First-principles data

Compound, Symmetry, System, expt., Theory, Remark, Result
La2C, #166, -, -, PBEsol, -, "density of states within about 0.2 eV of the Fermi level 0.696 states/eV per atom; mean Fermi velocity 4.036 10⁵ m/s; Drude plasma energy (mean over directions) 3.691 eV; Drude plasma energy (in the basal plane) 4.145 eV; Drude plasma energy (along c) 2.550 eV; resistivity times mean free path, ρλ (mean over directions) 18.18 10⁻¹⁶ Ω m²"
Na3CdTcO6, #5, -, -, "an independent-particle absorption spectrum (r2SCAN, shifted to HSE06's gap)", -, birefringence at 589 nm 0.531; refractive index at 589 nm 2.69; calculated height of the onset of absorption above the band gap 0.01 eV
RbNaH2, #166, -, -, HSE06, -, calculated least direct gap 4.22 eV
orthorhombic GeSe, -, "2D sheet, 3-layer", -, LDA, doubtful, cleavage energy 0.40 J/m2
Ca2Mg2OF6, #59, "biaxial ε_∥ = +2%, (001) plane", -, HSE06@PBE, -, calculated smallest direct gap 6.333 eV
Al3PAs2, #156, -, -, PET-OMAD-S (machine-learned potential), -, shear modulus (Hill average) 37.15 GPa; Young's modulus (Hill average) 95.12 GPa; elastic constant C11 130.0 GPa; elastic constant C12 48.07 GPa; elastic constant C13 38.72 GPa; elastic constant C33 138.2 GPa
Ruddlesden–Popper Sr3Ti2O7, #139, "biaxial ε_∥ = -2%, (001) plane", -, AM05, -, hole mass (harmonic mean over directions) 1.354 m_e
CuSe, F-43m, -, "CuSe (P63/mmc): density = 6 g/cm³, cohesive energy = 603 kJ/mol (heats of formation)", r2SCAN, -, density 5.88 g/cm³; cohesive energy 3.40 eV/atom; states at Fermi level 0.81 per eV per atom
wurtzite CdSe, P63mc, -3% biaxial strain in the (0001) plane, -, PBEsol, without LO-TO splitting, highest zone-center phonon 190 cm-1
beta-Ta2N, -, -, -, "r2SCAN, from the optical spectrum", -, plasma energy of the free electrons 4.02 eV
"BP with 10^18 beryllium dopant atoms per cubic centimetre, synthesized at 1100 °C with the anion share set to 1", -, -, -, r2SCAN, -, log10 of the holes per cm³ 17.82; acceptor level 0.0727 eV; log10 of the solubility per cm³ 18.22; supersaturation -0.0663 eV
Cd3SnTe4, #123, -, -, revPBE, -, density of states within about 0.2 eV of the Fermi level 0.262 states/eV per atom
NbMoO5Br, P21, -, -, r2SCAN+rVV10, -, volume 16.7 Å³/atom
Ni3Ti2S2, #166, -, -, PET-OMat-S (machine-learned potential), -, bulk modulus 131 GPa
(0001) CaCuAs surface, #187, -, -, r2SCAN, -, surface energy 1.07 J/m2
SrCa3Zn2N4, Amm2, +0.75% biaxial strain in the (001) plane, -, HSE06@PBE, -, calculated band gap 1.77 eV
NiAgIn2, #225, -, -, PBE, doubtful: it includes the strain energy of another functional's geometry, formation energy 0.06 eV/atom
antifluorite Rb2O, #225, -, -, PBE, -, shear modulus (Hill average) 7.71 GPa; Young's modulus (Hill average) 20.79 GPa; elastic constant C11 55.38 GPa; elastic constant C12 6.53 GPa; elastic constant C44 2.62 GPa
AlN, #216, -, AlN (P63mc): volume = 10.43 Å³/atom (diffraction), RPBE, -, volume 10.8 Å³/atom
Li6Rh7Al16, Fm-3m, -, -, r2SCAN, -, share of sunlight that a flat surface absorbs 40 %; plasmonic quality −ε1/ε2 at 633 nm 0.73; reflectance at 633 nm 59 %; transmittance of daylight through a film 10 nm thick 51 %; contrast of the reflectance between polarisations at 633 nm 0 points; ratio of the second-greatest to the greatest of the three principal plasma energies 1
Rb3NaGe4, #63, -, -, r2SCAN, -, formation energy -0.26 eV/atom
tetragonal W5Si3, -, -, density = 14.5 g/cm³, PBE, -, density 14.32 g/cm³; energy above competing phases 24 meV/atom; cohesive energy 7.12 eV/atom; states at Fermi level 0.52 per eV per atom
CuPt-type InGaP2, -, -, "band gap = 1.85 eV (CuPt-ordered, 298 K, ordered alloy, smallest gap observed)", r2SCAN, -, calculated smallest direct gap 1.080 eV
rutile PtO2, -, -, "a = 4.485, c = 3.13 Å (powder); PtO2 (phase not stated): density = 10200 kg/m³ (298 K)", PBEsol, -, density 11.56 g/cm³; mean distance to the nearest neighbour 1.978 Å; lattice constant a 4.518 Å; lattice constant c 3.197 Å; mean distance from the Pt site to its 6 nearest neighbours 1.999 Å